First-principles data

We ran r2SCAN+rVV10 on In4 S1 Te3 [P63mc, No. 186] and found that its computed bandgap is 0.5 eV.
We ran r²SCAN on Ir1 La3 Mg3 Pt2 [P-62m, No. 189] and found that its computed bandgap is 0.0 eV.
We ran SCAN+rVV10 on As2 Ba2 Cd1 [Ibam, No. 72] (+4.5% shear deformation between [001] and [010]) and found that its computed bandgap is 0.9 eV.
We ran HSE06 on Hf2Ni2AlSb [I-42d] and found that its computed bandgap is 0.7 eV.
We ran HSE06 on MgVO3 [Cmcm] (+2.4% biaxial strain in the (100) plane) and found that its computed bandgap is 4.0 eV.
When Ca10Ge16B6O51 [Pba2] is calculated with r2SCAN+D4, the computed bandgap is 3.9 eV.
When Br3 I3 Rb2 Zr1 [R-3m, No. 166] (at 3 GPa) is calculated with r²SCAN, the computed bandgap is 1.9 eV.
We ran PBEsol+DMFT on ZrTiCo2 [Fm-3m] and found that its computed bandgap is 0.0 eV.
Experiment gives CuGaO2 (Pna21) a band gap of 1.47 eV (powder, diffuse reflectance absorption edge). We ran HSE06 on copper gallium oxide (CuGaO2) [I-42d, No. 122] (remark: doubtful) and found that its computed bandgap is 0.4 eV.
We ran r2SCAN+rVV10 on Ac2 Na3 Se6 U1 [C2/m, No. 12] and found that its computed bandgap is 0.3 eV.
We ran WC on Al1 Co2 Sn2 [P-3m1, No. 164] and found that its computed bandgap is 0.0 eV.
We ran HSE06 on Rb4 Se1 Te3 [Pm, No. 6] (constrained to the Cs4Te3Se lattice) and found that its computed bandgap is 1.6 eV.
We ran HSE06 on C10H24N2NiO6 [C2, No. 5] and found that its computed bandgap is 5.6 eV.
When As3 Ga5 In1 P3 [Pmm2, No. 25] is calculated with HSE06, the computed bandgap is 1.7 eV.
When Mo1 O6 Sr2 Yb1 [P21/c, No. 14] is calculated with HSE06, the computed bandgap is 1.2 eV.
When Co1 Ni2 Pt1 [I-4m2, No. 119] is calculated with HSE06, the computed bandgap is 0.0 eV.